Simulation summary

SrAu2MgSn in I-4m2
functional: r2SCAN+SOC
volume: 24.0 Å3/atom

Hf1 O6 Si2 in C2/c
functional: DFT (r2SCAN)
volume: 13.1 Å3/atom

Ga3 N7 Sc4 in Immm
functional: PET-OMat-S+D3(BJ) (machine-learned potential)
volume: 10.6 Å3/atom

Ta2 W7 in Im3̄m, spin polarization neglected
functional: DFT (r2SCAN)
volume: 16.3 Å3/atom

Si1 U3 in I4/mcm
functional: hybrid DFT (HSE06)
volume: 18.6 Å3/atom
observed: volume = 19.77 Å³/atom (diffraction)

Fe1 La1 Ru1 Si2 in I4̄m2
functional: PET-OMat-S (machine-learned potential)
volume: 17.2 Å3/atom

Sr2Pd4Zn3Ge in P-4m2
functional: DFT (r2SCAN)
volume: 19.7 Å3/atom

Al8 Nb1 Ni2 in Immm, +4.5% isotropic strain within the (100) plane
functional: PET-OMAD-S (machine-learned potential)
volume: 15.4 Å3/atom